Li3Ba2USe6 (C2/m); r²SCAN+rVV10; average volume per atom: 27.6 Å³/atom
Y$_{2}$H$_{2}$S (P$\bar{3}$m1); DFT-r2SCAN; average volume per atom: 15.5 Å³/atom
BiBr$_{3}$ (C2/m); r²SCAN+rVV10; average volume per atom: 35.3 Å³/atom [measured: volume 36.37 Å³/atom (diffraction)]
InNi$_{14}$Nb (P4/mmm); DFT-r2SCAN; average volume per atom: 11.4 Å³/atom
AgCl (Cmcm); rev-vdW-DF2; average volume per atom: 25.4 Å³/atom [measured: AgCl (Fm-3m): volume 21.33 Å³/atom (diffraction)]
IrNbCa$_{2}$O$_{6}$ (Fm$\bar{3}$m); DFT-r2SCAN; average volume per atom: 12.4 Å³/atom